At the r2SCAN level, Sr2NbN3 (C2/c) shows an atomic volume of 17.7 Å³/atom.
At the r2SCAN level, rhombohedral Ti2PdN (R3m, #160) shows an atomic volume of 12.7 Å³/atom.
At the optB88-vdW level, orthorhombic TaNbRu3 (Cmcm, #63) shows an atomic volume of 15.9 Å³/atom.
According to r2SCAN, tetragonal WTeO6 (P4/mmm, #123) has an atomic volume of 13.5 Å³/atom.
At the rev-vdW-DF2 level, monoclinic ordered Sn0.5Ge0.5Se0.25Te0.75 (Pm, #6) (uniaxial [010] strain of -1.6%) shows an atomic volume of 28.8 Å³/atom.
According to r2SCAN, tetragonal LaOTeSe2 (P4/nmm, #129) has an atomic volume of 24.0 Å³/atom.
According to r2SCAN, Pd3B2 (R-3c) has an atomic volume of 11.9 Å³/atom.
At the r2SCAN level, monoclinic Ac(HF)(BF4)2F (P21/m, #11) shows an atomic volume of 13.5 Å³/atom.
According to r2SCAN, trigonal AcHfIrO6 (P312, #149) has an atomic volume of 14.8 Å³/atom.
According to r2SCAN, monoclinic Y4PtSe2S (P2/m, #10) has an atomic volume of 23.8 Å³/atom.
According to Stillinger-Weber (force field), Cd2Zn3Se5 (I-4m2) has an atomic volume of 24.6 Å³/atom.
According to HSEsol, hexagonal Ti2Ga (P-62m, #189) has an atomic volume of 15.9 Å³/atom. As measured, Ti2Ga (P63/mmc) has a volume of 16.15 Å³/atom (diffraction).